Computed values

## RuPo2 in Pa-3, no. 205
r2SCAN meta-GGA results
mean atomic volume: 25.0 Å³ per atom

## CuAu-ordered Ga2PAs, (001)-plane biaxial strain: +0.75%
DFT (PBEsol) results
mean atomic volume: 21.5 Å³ per atom

## Li10Be2O7 in P-1, no. 2
DFT (PBE) results
mean atomic volume: 8.4 Å³ per atom

## ScTi2Al in Cmcm
DFT (PBE) results
mean atomic volume: 18.3 Å³ per atom

## face-centered tetragonal In, (110)-plane biaxial strain: +1.5%
DFT (PBE) results
mean atomic volume: 27.8 Å³ per atom
experiment: unstrained In (I4/mmm): volume 26.14 Å³/atom (diffraction)

## rhombohedral Al4C3 in R-3m, at 5 GPa
PET-OMAD-S (machine-learned potential) results
mean atomic volume: 11.2 Å³ per atom
experiment: Al4C3 (R-3m) at ambient pressure: volume 11.42 Å³/atom (diffraction)

## TlSbS2 in P21/m, no. 11
r2SCAN+rVV10 results
mean atomic volume: 25.6 Å³ per atom
experiment: TlSbS2 (P-1): volume 26.66 Å³/atom (diffraction)

## ThFeC2 in Amm2, no. 38
r2SCAN meta-GGA results
mean atomic volume: 13.4 Å³ per atom

## Cs3NiO2(O2)2 in C2, no. 5
r2SCAN+U results
mean atomic volume: 27.4 Å³ per atom

## TaNbC2 in P4/mmm, no. 123
DFT-LDA results
mean atomic volume: 10.7 Å³ per atom

## Na3InCl6 in P63/mcm, no. 193
r2SCAN+rVV10 results
mean atomic volume: 27.1 Å³ per atom

## PtCdPb in Imma, no. 74
DFT (PBE) results
mean atomic volume: 22.7 Å³ per atom

## CuTh2N3 in R-3m, no. 166
r2SCAN meta-GGA results
mean atomic volume: 17.6 Å³ per atom

## beta-cristobalite-type GeO2 in I-42d, no. 122
DFT (PBE) results
mean atomic volume: 16.8 Å³ per atom
experiment: GeO2 (P42/mnm): volume 9.26 Å³/atom (diffraction)

## MgHgF4 in Cmmm
CHGNet 0.3.0 (machine-learned potential) results
mean atomic volume: 14.5 Å³ per atom

## Cs3Cr2Cl9 in R3m, no. 160
r2SCAN meta-GGA results
mean atomic volume: 29.4 Å³ per atom
experiment: Cs3Cr2Cl9 (P63/mmc): volume 28.91 Å³/atom (diffraction)

## γ-TiAl, (001)-plane biaxial strain: -1.5%
DFT (PBE) results
mean atomic volume: 16.0 Å³ per atom

## PbBi2PdSe4 in R-3m
rev-vdW-DF2 results
mean atomic volume: 26.3 Å³ per atom

## LaAuGe in P63mc, no. 186, (0001)-plane biaxial strain: +0.75%
DFT (PBEsol) results
mean atomic volume: 23.1 Å³ per atom
experiment: unstrained LaAuGe (P63mc): volume 23.45 Å³/atom (diffraction)

## KGeF3 in R-3m, no. 166
r2SCAN+rVV10 results
mean atomic volume: 17.7 Å³ per atom

## YNi5 in F-43m, no. 216, spin-paired calculation
DFT (PBE) results
mean atomic volume: 13.4 Å³ per atom
experiment: YNi5 (P6/mmm): volume 13.65 Å³/atom (diffraction)

## ZnSiN2 in P3m1, no. 156, (10-10)-plane biaxial strain: +2%
DFT (PBEsol) results
mean atomic volume: 10.7 Å³ per atom

## TlGaSn2Te6 in P1, no. 1
r2SCAN+rVV10 results
mean atomic volume: 36.1 Å³ per atom

## Th2Al3C4 in P3m1
DFT (PBE) results
mean atomic volume: 14.8 Å³ per atom

## GaN, (11-20)-plane biaxial strain: -0.8%
GFN1-xTB (tight binding) results
mean atomic volume: 12.8 Å³ per atom
experiment: unstrained GaN (P63mc): volume 11.52 Å³/atom (diffraction)

## FePTe in P21/c, no. 14
r2SCAN meta-GGA results
mean atomic volume: 16.6 Å³ per atom

## rock-salt TaC in Fm-3m, no. 225, (001)-plane biaxial strain: -0.8%
r2SCAN meta-GGA results
mean atomic volume: 11.0 Å³ per atom
experiment: unstrained TaC (Fm-3m): volume 11.04 Å³/atom (diffraction)

## Y2GeB2 in Cmmm, no. 65
r2SCAN meta-GGA results
mean atomic volume: 16.9 Å³ per atom

## antifluorite Li2S in Fm-3m, no. 225
DFT (PBEsol) results
mean atomic volume: 15.1 Å³ per atom
experiment: volume 15.62 Å³/atom (diffraction)

## BaSr3S4 in Pm-3m
PET-MAD-S 1.6 (machine-learned potential) results
mean atomic volume: 29.1 Å³ per atom

## ZnO, (0001)-plane biaxial strain: -0.5%
DFT (PBEsol) results
mean atomic volume: 11.7 Å³ per atom
experiment: unstrained ZnO (P63mc): volume 11.90 Å³/atom (298 K, diffraction)

## wurtzite AlN in P63mc
DFT (PBEsol) results
mean atomic volume: 10.5 Å³ per atom
experiment: volume 10.43 Å³/atom (diffraction)